Within MACE-MPA-0 (machine-learned potential), trigonal Ru₂Pt₇ [P3̄1m] is found to have a bulk modulus of 275 GPa.

monoclinic BaMoTeO₅F₂ [P2₁/c] was studied in r2SCAN meta-GGA, where its bulk modulus equals 40 GPa.

monoclinic Pb₃(SeO₃)₂I₂ [C2/c] was studied in r2SCAN meta-GGA, where its bulk modulus equals 21 GPa.

rhombohedral K₂Ca(CO₃)₂ [R3̄m] was studied in AM05, Reuss's bound, as under hydrostatic pressure, where its bulk modulus equals 36 GPa. Experimentally, K2Ca(CO3)2 (R-3m) has a bulk modulus of 46.9 GPa (single crystal, 295 K, single-crystal and powder synchrotron XRD in a diamond anvil cell).

Within r2SCAN meta-GGA, rocksalt GaTe is found to have a bulk modulus of 54 GPa. As measured, GaTe (C2/m) has a bulk modulus of 36.1 GPa (high-pressure diffraction).

Ba2Pt5P [I4mm] was studied in r2SCAN meta-GGA, where its bulk modulus equals 114 GPa.

tetragonal Fe₈Zn [I4/mmm] was studied in r2SCAN meta-GGA, where its bulk modulus equals 163 GPa.

Within r2SCAN meta-GGA, orthorhombic La₆Zn₅Si [Cmmm] is found to have a bulk modulus of 52 GPa.

NiSe [R3m] was studied in r2SCAN+rVV10, where its bulk modulus equals 75 GPa.

Within r2SCAN meta-GGA, rhombohedral ordered Sr₀.₂₅Ca₀.₇₅O [R3̄m] is found to have a bulk modulus of 110 GPa.

Within HSE06 hybrid DFT, rhombohedral VTa₂N₃ [R32] is found to have a bulk modulus of 369 GPa.

Within PET-OMat-S (machine-learned potential), Co2Pd2Ni [I4mm] is found to have a bulk modulus of 179 GPa.

Within PET-OMat-S (machine-learned potential), RuPd2Au6 [Immm] is found to have a bulk modulus of 147 GPa.

monoclinic HfNi₃Si₄ [Pm] was studied in PET-OMat-S (machine-learned potential), where its bulk modulus equals 148 GPa.

Within r2SCAN meta-GGA, YPd2Si2 [I4/mmm] is found to have a bulk modulus of 142 GPa.

AlVO4 [I41/amd] was studied in PET-MAD-S 1.6+D3(BJ) (machine-learned potential), where its bulk modulus equals 201 GPa.

Within DFT (PBEsol), tetragonal HfPtPdCu [I4̄m2] is found to have a bulk modulus of 205 GPa.

orthorhombic Gd₂Ni₂Sn [Immm] was studied in r2SCAN+rVV10, where its bulk modulus equals 95 GPa.

Within r2SCAN+rVV10, orthorhombic Ca₃Pd₄Bi₈ [Pbam] is found to have a bulk modulus of 58 GPa.

monoclinic Hf₂ZrNi₂Rh₂As₄ [Pm] was studied in r2SCAN meta-GGA, where its bulk modulus equals 154 GPa.

tetragonal VRuRh₆ [P4/mmm] was studied in r2SCAN meta-GGA, where its bulk modulus equals 274 GPa.

Within DFT (PBEsol), cubic ordered Cs₀.₅Rb₀.₅MgCl₃ [Fm3̄m] is found to have a bulk modulus of 35 GPa.

LaY2AlO [P4/mmm] was studied in r2SCAN meta-GGA, where its bulk modulus equals 80 GPa.

trigonal ZrNb₂WN₄ [P3m1] was studied in PET-OMAD-S (machine-learned potential), where its bulk modulus equals 290 GPa.